Calculated properties

Formula & Space group & Case & Method & Remark & Result & expt. \\
\hline
Cu3PSe4 & I-42m & As substituting for P, 1 in 4 & HSE06 & - & calculated widest gap near the Fermi level 0.887 eV; calculated gap between filled and empty levels 0.887 eV & undoped Cu3PSe4 (Pmn21): band gap = 1.35 eV (optical band gap) \\
hexagonal La₂O₃ & P3̄m1 & La vacancy defect & r2SCAN & the host may rearrange around v_La(-1) & metastable transition level above valence band (-1/-2) 1.03 eV & - \\
NdAl3(BO3)4 & C2/c & - & r2SCAN & 4f levels left out & energy above hull 0.0 meV/atom; density 4.15 g/cm³ & NdAl3(BO3)4 (huntite, R32): density = 4.15 g/cm³ (from lattice constants) \\
Pd1 Pt1 Se1 Te3 & P3m1 & sheet, N = 2 layers & MS-B86bl & - & calculated band gap 0.0 eV & - \\